We ran r2SCAN, from the optical spectrum on BaCa3Pd in Pm-3m and found that its plasma frequency of the conduction electrons is 2.79 eV.
We ran GGA-PBE on Li2SnF6 in P-31m (-0.5% uniaxial strain along [11-20]) and found that its min. optical phonon freq. at Γ (imag. as negative) is 164.6 1/cm, its direction-averaged optical dielectric constant is 2.249 and its polarization-averaged long-wavelength refractive index is 1.500.
When ordered Hg<sub>0.5</sub>Cd<sub>0.5</sub>Te in P2<sub>1</sub>2<sub>1</sub>2<sub>1</sub> is calculated with r2SCAN+rVV10, the G-modulus is 11 GPa and the Young's modulus (Y) is 28 GPa.
We ran r2SCAN+D3(BJ)-ATM on TiSe<sub>2</sub>O<sub>6</sub> in P2<sub>1</sub>/c (biaxial ε<sub>∥</sub> = -3%, (100) plane) and found that its computed energy band gap is 2.7 eV.
When β-NaS is calculated with HSE, the average volume per atom is 22 Å^3/atom. In experiments on NaS (R-3m), the volume is 26.23 Å³/atom (diffraction).
We ran r²SCAN on ZnPtS<sub>2</sub> in P4<sub>2</sub>/mmc and found that its optical permittivity ε<sub>opt</sub> is 8.30, its lowest optical phonon frequency at Γ is 54 1/cm and its ω<sub>max</sub>(Γ) with LO–TO splitting is 409 1/cm.
We ran r²SCAN on Ti<sub>2</sub>Cd in I4/mmm and found that its DOS within ~0.2 eV of E<sub>F</sub> is 0.533 states/eV per atom, its avg. Fermi velocity v<sub>F</sub> is 3.018 10⁵ m/s, its unscreened plasma energy averaged over polarisation directions is 3.325 eV, its intraband plasma frequency ω<sub>p</sub> (E ∥ ab) is 3.466 eV, its Drude plasma energy ħω_p along the c axis is 3.021 eV and its orientationally averaged ρλ figure of merit is 19.05 10⁻¹⁶ Ω m².
When AgAlS<sub>2</sub> in P3m1 is calculated with DD-r2SCANH with spin-orbit coupling, the computed energy band gap is 3.2 eV. Experimentally, AgAlS2 (chalcopyrite, I-42d) has a band gap of 3.13 eV.